{"compound": "BN", "space_group": "F-43m", "system": "-1% biaxial strain in the (111) plane", "method": "LDA", "hole mass (harmonic mean over directions) [m_e]": 0.539, "energy relative to the unstrained cell [meV/atom]": 4.633, "mean in-plane stress, positive in tension [GPa]": -11.67}
{"compound": "hexagonal lanthanum oxysulfide", "system": "(0001) in-plane biaxial strain of +4.5%", "method": "r²SCAN", "remark": "doubtful", "hole mass (harmonic mean over directions) [m_e]": 2.045}
{"compound": "zinc-blende boron phosphide", "space_group": "F-43m", "system": "at p = 8 GPa", "method": "LDA", "hole mass (harmonic mean over directions) [m_e]": 0.285}
{"compound": "tetragonal thallium indium diselenide", "space_group": "I4/mcm", "measured": "C11 = 42.11 GPa (single crystal, ultrasonic pulse-echo overlap), C12 = 12.59 GPa (single crystal, ultrasonic pulse-echo overlap)", "method": "PBEsol", "hole mass (harmonic mean over directions) [m_e]": 0.399, "shear modulus (Hill average) [GPa]": 14.86, "Young's modulus (Hill average) [GPa]": 38.29, "elastic constant C11 [GPa]": 46.32, "elastic constant C12 [GPa]": 17.91}
{"compound": "ScAlN2", "space_group": "P-4m2", "system": "(100) in-plane biaxial strain of -0.75%", "method": "PBEsol", "hole mass (harmonic mean over directions) [m_e]": 1.864, "energy relative to the unstrained cell [meV/atom]": 1.499, "mean in-plane stress, positive in tension [GPa]": -2.480}
{"compound": "Pb4SnSe3Te2", "space_group": "R3m", "method": "r2SCAN+rVV10", "remark": "doubtful", "hole mass (harmonic mean over directions) [m_e]": 0.125}
{"compound": "Li2H4O2BrCl", "space_group": "P21/m", "method": "PBE+D3", "remark": "doubtful", "hole mass (harmonic mean over directions) [m_e]": 1.453}
{"compound": "PbZrO3", "space_group": "P4mm", "method": "WC", "hole mass (harmonic mean over directions) [m_e]": 0.563}
{"compound": "GeSi3", "space_group": "P3m1", "system": "(0001) in-plane biaxial strain of +0.8%", "method": "GFN1-xTB (tight binding)", "hole mass (harmonic mean over directions) [m_e]": 0.315, "energy relative to the unstrained cell [meV/atom]": 1.530, "mean in-plane stress, positive in tension [GPa]": 1.355}
{"compound": "lanthanum yttrium oxide", "space_group": "P3m1", "system": "at p = 6 GPa", "method": "PBEsol", "remark": "doubtful", "hole mass (harmonic mean over directions) [m_e]": 1.111}
{"compound": "GeSi7", "space_group": "P-4m2", "method": "PBEsol", "hole mass (harmonic mean over directions) [m_e]": 0.205}
{"compound": "vacancy-ordered double perovskite rubidium hexachlorozirconate", "space_group": "Fm-3m", "method": "PBE", "remark": "doubtful", "hole mass (harmonic mean over directions) [m_e]": 1.679}
{"compound": "GeSi5C6", "space_group": "P3m1", "system": "+1.5% uniaxial strain along [11-20]", "method": "LDA", "hole mass (harmonic mean over directions) [m_e]": 0.595, "energy relative to the unstrained cell [meV/atom]": 3.274, "uniaxial stress, positive in tension [GPa]": 6.642}
{"compound": "Mg3S2Se", "space_group": "I-4m2", "method": "mBJ", "remark": "doubtful", "hole mass (harmonic mean over directions) [m_e]": 1.242}
{"compound": "GaBNP", "space_group": "P3m1", "system": "(0001) in-plane biaxial strain of -3%", "method": "PBEsol", "hole mass (harmonic mean over directions) [m_e]": 0.398, "shear modulus (Hill average) [GPa]": 126.7, "Young's modulus (Hill average) [GPa]": 314.9, "elastic constant C11 [GPa]": 417.7, "elastic constant C12 [GPa]": 120.8}
{"compound": "zinc silicon nitride", "space_group": "R-3m", "system": "(0001) in-plane biaxial strain of -0.8%", "method": "LDA", "hole mass (harmonic mean over directions) [m_e]": 0.658}
{"compound": "BAlP2", "space_group": "R3m", "method": "PBEsol", "hole mass (harmonic mean over directions) [m_e]": 0.347}
{"compound": "MgB2ZrO6", "space_group": "R-3", "method": "PBEsol", "hole mass (harmonic mean over directions) [m_e]": 2.232, "shear modulus (Hill average) [GPa]": 77.34, "Young's modulus (Hill average) [GPa]": 196.9, "elastic constant C11 [GPa]": 306.1, "elastic constant C12 [GPa]": 101.8}
{"compound": "YScInN3", "space_group": "I4mm", "method": "PBEsol", "hole mass (harmonic mean over directions) [m_e]": 0.375, "shear modulus (Hill average) [GPa]": 110.8, "Young's modulus (Hill average) [GPa]": 275.3, "elastic constant C11 [GPa]": 345.7, "elastic constant C12 [GPa]": 75.75}
{"compound": "CdZn2S3", "space_group": "P3m1", "method": "AM05", "hole mass (harmonic mean over directions) [m_e]": 0.409}
{"compound": "rutile tin dioxide", "measured": "shear modulus = 98 GPa (polycrystal, ultrasonic), Young's modulus = 263 GPa (298 K), C11 = 261.7 GPa (cassiterite (rutile structure), 298 K), C12 = 177.2 GPa (single crystal)", "method": "PBEsol", "hole mass (harmonic mean over directions) [m_e]": 1.415, "shear modulus (Hill average) [GPa]": 86.82, "Young's modulus (Hill average) [GPa]": 226.1, "elastic constant C11 [GPa]": 226.7, "elastic constant C12 [GPa]": 162.1}
{"compound": "rhombohedral BaTiO3", "space_group": "R3m", "system": "+1.5% uniaxial strain along [0001]", "method": "LDA", "remark": "doubtful", "hole mass (harmonic mean over directions) [m_e]": 1.141}
{"compound": "AuCuHgI4", "space_group": "P222", "system": "lattice parameters set to AgCuHgI4 values", "method": "PBE", "hole mass (harmonic mean over directions) [m_e]": 0.427}
{"compound": "B3P2N", "space_group": "Imm2", "method": "PBEsol", "hole mass (harmonic mean over directions) [m_e]": 0.282, "shear modulus (Hill average) [GPa]": 189.9, "Young's modulus (Hill average) [GPa]": 436.6, "highest zone-centre vibration of the computed cell [cm⁻¹]": 972.5, "energy of mixing from BP and BN in the F-43m structure [meV/atom]": 325.3, "Poisson's ratio (Hill average)": 0.149}
{"compound": "antifluorite Na2Se", "space_group": "Fm-3m", "method": "PW91", "hole mass (harmonic mean over directions) [m_e]": 0.738}
{"compound": "LiZnNbO4", "space_group": "P4122", "system": "+1.6% uniaxial strain along [001]", "method": "vdW-DF-cx", "remark": "doubtful", "hole mass (harmonic mean over directions) [m_e]": 2.696}
{"compound": "CsAu3Se2", "space_group": "P-3m1", "method": "SCAN", "hole mass (harmonic mean over directions) [m_e]": 0.562}
{"compound": "rutile titanium dioxide", "system": "(001) in-plane biaxial strain of +1.5%", "measured": "unstrained TiO2 (anatase, I41/amd): hole mass = 0.8 m_e", "method": "GFN1-xTB (tight binding)", "hole mass (harmonic mean over directions) [m_e]": 0.892, "energy relative to the unstrained cell [meV/atom]": 2.885, "mean in-plane stress, positive in tension [GPa]": 3.226}
{"compound": "rhombohedral sodium azide", "system": "[11-20] axis strained uniaxially by +3%", "method": "r²SCAN", "remark": "doubtful: the cells may differ in a second way, such as a distortion that only some of them made, so their differences needn't come from the stated change", "hole mass (harmonic mean over directions) [m_e]": 2.316, "energy relative to the unstrained cell [meV/atom]": -0.987, "uniaxial stress, positive in tension [GPa]": 0.490}
{"compound": "zinc-blende SiGe", "system": "(001)-plane biaxial strain: -1.5%, cell clamped out of plane", "method": "GFN1-xTB (tight binding)", "remark": "doubtful: the gap is so narrow that the bands may be inverted", "hole mass (harmonic mean over directions) [m_e]": 0.219}
{"compound": "FeSeS", "space_group": "P2/m", "system": "m/n superlattice, m = 1, n = 1", "method": "PBE+U", "hole mass (harmonic mean over directions) [m_e]": 0.522}
{"compound": "YScAl4N6", "space_group": "Cm", "method": "TPSS", "hole mass (harmonic mean over directions) [m_e]": 1.467}